Calculated properties

Within r2SCAN, YRuRh2C (P4/mmm) is found to have a shear modulus μ of 95.3 GPa, an E-modulus of 250 GPa, a Poisson's ratio ν of 0.31, a ρ of 9.51 g/cm3, a modulus of hydrostatic compression of 218 GPa and an elastic anisotropy index Aᵁ of 0.43.
Within r2SCAN+rVV10, Ba2Au5Sb3 (Ibam) is found to have a density of states at the Fermi level with spin-orbit coupling of 0.33 per eV per atom.
When CrB (Cmcm) is measured, the formation enthalpy is -0.391 eV/atom (orthorhombic). Within PBE+D3, CrB (chromium monoboride) (Cmcm) is found to have a formation energy per atom of -0.57 eV atom⁻¹.
TiMo3 (P2_1/m) was studied in r2SCAN, where its titanium electric field gradient (V_zz) equals -0.50 ×10²¹ V/m², its η of the EFG at Ti equals 0.27, its Ti quadrupolar coupling constant C_Q (absolute value) equals 2.99 MHz and its frequency of the uppermost Ti NQR line equals 0.636 MHz.
Within r2SCAN, ErPdGa2 (Cmcm) is found to have a shear modulus μ of 57 GPa and an E-modulus of 146 GPa.
Within r2SCAN, layered perovskite Rb2NiF4 is found to have a max. atomic moment of 1.70 Bohr magnetons, a magnetic polarization J of 0.00 T and an energy by which FM order is favored over the best competing order of -67 meV per magnetic atom.
A random mixed crystal of Sr3V1.5Ti0.5O7 (I4/mmm) was studied in r2SCAN+U, where its V/N equals 12.7 Å³/atom.
Mobile holes (h⁺) in TaMoN (P4/nmm) was studied in r2SCAN with spin–orbit coupling (remark: The undoped crystal's own electrons and holes change the coefficient by 10 μV/K or more up to 10²¹ per cm³ at 300 K, up to 10²¹ at 600 K and up to 10²¹ at 900 K, and the second set's often at heavier doping and lower temperature too. Those values hang on the overlap, and on giving electrons and holes the same relaxation time. r2SCAN can close a real gap. HSE06 gives these bands no gap), where its thermoelectric power at 600 K and a carrier density of 1e+18 cm⁻³ equals 4 uV/K, its thermoelectric power at 600 K and a carrier density of 1e+19 cm⁻³ equals 4 uV/K, its thermoelectric power at 600 K and a carrier density of 1e+20 cm⁻³ equals 4 uV/K and its thermoelectric power at 600 K and a carrier density of 1e+21 cm⁻³ equals 2 uV/K.
FePtNi10 (C2/m) (-1.6% uniaxial strain along [010]) was studied in r2SCAN, where its lowest zone-centre optic mode frequency (negative when imaginary) equals 108.7 1/cm.
Cu2HgSnTeS3(110) surface (Cm) (terminated by a half layer of Te, with Cu beneath) was studied in r2SCAN, where its vacuum work function equals 5.42 eV.
Sc2HfS5 (C2/m) was studied in r2SCAN+rVV10, where its ρ equals 4.05 g/cm3 and its cohesive energy E_c equals 5.85 eV atom⁻¹.
Rb2PbTeS (P21/m) was studied in r2SCAN+rVV10, where its V/N equals 41.4 Å³/atom.
Within rev-vdW-DF2, Ta2WPtSe8 (P-6m2) is found to have a N(E) within ~0.4 eV of E_F of 0.552 states/eV per atom.
Co3CuN (Pm-3m) was studied in r2SCAN, where its lattice parameter along the a axis equals 3.724 angstrom, its ρ equals 8.180 g/cm3 and its average nearest-neighbour interatomic distance equals 2.016 angstrom.
RbCd2BO3BrCl (R3) was studied in r2SCAN+D3(BJ), where its calculated E_gap equals 3.05 eV.
K3CaMn2Br9 (P-3m1) was studied in r2SCAN+U+rVV10, where its net magnetic moment μ equals 0.00 μB/atom.
Within r2SCAN+rVV10 with HSE06 band edges, an arsenic-on-phosphorus antisite defect (AsP) in Zn2Sn2As3P (C2) (in the growth that favours it most) is found to have a formation energy (charge 0, Fermi level at VBM) of -0.01 eV.
BaAl2HfO6 (R-3) was studied in MACE-MPA-0+D3(BJ) (machine-learned potential) (remark: without LO-TO splitting), where its highest Γ-point phonon frequency equals 636 1/cm.
Experimentally, Pd (Fm-3m) has a volume of 14.71 Å³/atom (diffraction). Pd (palladium) was studied in AM05, where its V/N equals 14.5 Å³/atom.
double perovskite Sr2CoUO6 (at 300 K) was studied in r2SCAN+U, where its κ_L along a equals 3.2 W m⁻¹ K⁻¹, its lattice thermal conductivity κ_l in the b direction equals 2.9 W m⁻¹ K⁻¹ and its lattice part of the thermal conductivity along c equals 3.2 W m⁻¹ K⁻¹.
Within r2SCAN, alpha-bismuth tetratitanate(20-1) surface (terminated by O (out of BiTiO2), with BiTiO (out of BiTiO2) and O beneath, from the bulk band edges) is found to have a VBM depth below vacuum of 6.28 eV.
Cd4BeSe5 (I-4) was studied in r2SCAN with spin–orbit coupling, where its intrinsic a-axis thermopower at 900 K equals -570 uV/K and its thermopower S (undoped, c direction, 900 K) equals -588 uV/K.
Within r2SCAN, Hf5Tl2B8 (R-3m) is found to have a ρ of 12.18 g/cm3, a formation energy ΔE_cp relative to the most competing phases of 35 meV/atom, a cohesive energy E_c of 6.52 eV atom⁻¹ and a DOS(E_F) of 0.28 per eV per atom.
Within MACE-MPA-0 (machine-learned potential), AuPdAgIn (Pmmm) is found to have a V/N of 17.9 Å³/atom.
NiMoN2 (Amm2) was studied in r2SCAN, where its calculated E_gap equals 0.00 eV.
Mn2TiO6 (P-31m) was studied in HSE06, where its calculated E_gap equals 2.92 eV.
Nb4VN6 (P-6c2) (double counting: fixed, bands: pbesol, kelvin: 600) was studied in PBEsol+DMFT at 600 K with a fixed double counting, where its spectral weight on magnetic ions normalised to the total at the poorer edge of the DMFT energy gap, assigned 0 if there is no gap or a broad band sets it equals 0.00 %.
the tetragonal BaTiO3(100)/Cs2S3(010) interface was studied in r2SCAN+rVV10 with HSE06 band edges, where its valence band offset ΔE_v (positive if lower in Cs2S3) equals -1.54 eV and its conduction band offset ΔE_c (positive if lower in Cs2S3) equals -0.67 eV.
Within r2SCAN+rVV10, the Ge3N4(10-10)/CsPbF3(110) interface is found to have an interface separation energy of 0.86 J m⁻², a minimum distance across the interface d_min of 1.78 angstrom and an interface dipole (ID) of 1.15 eV.
Within r2SCAN, TbFe2B2 (I4/mmm) is found to have an interband imaginary permittivity ε″ at 3 eV of 13 and an interband imaginary permittivity ε″ at 5 eV of 8.5.
Within r2SCAN, tetragonal lead titanate (P4mm) (remark: signs depend on the cell's orientation) is found to have an electronic part of the linear electro-optic coefficient r51 of 2.21 pm/V, an electronic part of the linear electro-optic coefficient r13 of 2.09 pm/V and an electronic part of the linear electro-optic coefficient r33 of -0.30 pm/V.
ZnO(0001) contacted by ScAs was studied in r2SCAN with HSE06 band edges (remark: this method failed its lab check), where its n-type Schottky barrier equals -1.09 eV and its p-type Schottky barrier equals 3.58 eV.